Computed values

We ran PET-OMAD-S (machine-learned potential) on Al₂GaNP₂ in P3m1 (+0.5% biaxial strain in the (0001) plane) and found that its average volume per atom is 17 Å^3/atom.
When CuGaSnSe4 in I-4 is calculated with r2SCAN+rVV10, the average volume per atom is 25 Å^3/atom.
When Zr3SnCN in P-3m1 is calculated with DFT-r2SCAN, the average volume per atom is 16 Å^3/atom.
When Sr5Pu3O12 in Amm2 is calculated with r2SCAN+U, the average volume per atom is 16 Å^3/atom.
We ran DFT-r2SCAN on ZnRh₂Y₅ in I4/mcm and found that its average volume per atom is 25 Å^3/atom.
When silicon disulfide (SiS₂) in P3₂21 is calculated with r2SCAN-L, the average volume per atom is 21 Å^3/atom. Experimentally, SiS2 (I-42d) has a volume of 21.34 Å³/atom (diffraction).
We ran PET-OMat-S (machine-learned potential) on dimanganese nitride (Mn₂N) in P6₃/mmc (at 6 GPa) and found that its average volume per atom is 9 Å^3/atom.
We ran CHGNet 0.3.0 (machine-learned potential) on C40 titanium disilicide in P6₂22 and found that its average volume per atom is 14 Å^3/atom. In the lab, TiSi2 (Fddd) shows a volume of 14.14 Å³/atom (diffraction).
When MnAgTe₂ in P1 is calculated with r2SCAN+rVV10, the average volume per atom is 27 Å^3/atom.
When SnIn in P4/mmm is calculated with PET-OMat-S (machine-learned potential), the average volume per atom is 28 Å^3/atom.
When C18H12AuS12 in P-1 is calculated with r2SCAN+rVV10, the average volume per atom is 13 Å^3/atom. Measurements on it find a volume of 13.08 Å³/atom (300 K, diffraction).
We ran DFT-PBEsol on AlGa₄AuSb₆ in P3m1 and found that its average volume per atom is 29 Å^3/atom.
We ran r2SCAN0 on tetragonal PdO in P42/mmc (+1% uniaxial strain along [001]) and found that its average volume per atom is 12 Å^3/atom. As measured, unstrained PdO (P42/mmc) has a volume of 12.23 Å³/atom (diffraction).
We ran DFT-r2SCAN on Fe₂TaHf in P4/mmm and found that its average volume per atom is 15 Å^3/atom.
When TiMoC2 in R3m is calculated with DFT-PBEsol, the average volume per atom is 10 Å^3/atom.
When Mn6ZnSn in Pm (at 4 GPa) is calculated with MACE-MPA-0 (machine-learned potential) (remark: doubtful), the average volume per atom is 13 Å^3/atom.
When Cu₄V₃Ta in Pmm2 is calculated with DFT-r2SCAN, the average volume per atom is 13 Å^3/atom.
When AgAu₂Y₃Cd₂Mg in Ama2 is calculated with DFT-PBEsol, the average volume per atom is 22 Å^3/atom.
We ran DFT-r2SCAN on LaAg2BiO2Se2 in P4mm and found that its average volume per atom is 20 Å^3/atom.
We ran MACE-MPA-0 (machine-learned potential) on VCr4Mo2 in R-3m and found that its average volume per atom is 13 Å^3/atom.
We ran DFT-r2SCAN on In₆Pd₆Ca in Immm and found that its average volume per atom is 19 Å^3/atom.
When CuSi in Immm is calculated with DFT (LDA), the average volume per atom is 13 Å^3/atom.
We ran DFT-r2SCAN on AlAgNa₂As₂ in Ibam and found that its average volume per atom is 21 Å^3/atom.
When Ba2YMn2F11 in P32 is calculated with r2SCAN+U, the average volume per atom is 15 Å^3/atom.
We ran PET-OMat-S+D3(BJ) (machine-learned potential) on RhPCl₂ in P3m1 and found that its average volume per atom is 20 Å^3/atom.
We ran DFT-r2SCAN on Zr3Ga in Pm-3n and found that its average volume per atom is 21 Å^3/atom.
When PbPd₂Mn in Fm3̄m is calculated with optB86b-vdW, the average volume per atom is 17 Å^3/atom.
When AuAsS₂ in P1̄ is calculated with OFR2, the average volume per atom is 24 Å^3/atom.
When Ca₂BaNP in P4/mmm is calculated with HSE12s, the average volume per atom is 24 Å^3/atom.
We ran r2SCAN+rVV10 on C₅H₆ClNO₅ in P1̄ and found that its average volume per atom is 10 Å^3/atom. In the lab, it shows a volume of 10.56 Å³/atom (291 K, diffraction).
We ran SG4 on calcium thioaluminate (CaAl₂S₄) in I422 and found that its average volume per atom is 21 Å^3/atom.
We ran DFT-HSE06 on Al₃Pd₇ in C2/m (-0.8% biaxial strain in the (010) plane) and found that its average volume per atom is 14 Å^3/atom.